Experimental results

[lab-measured] Mg3BN3 (P63/mmc, 14 atoms per cell, diffraction): unit cell volume = 174.5 Å³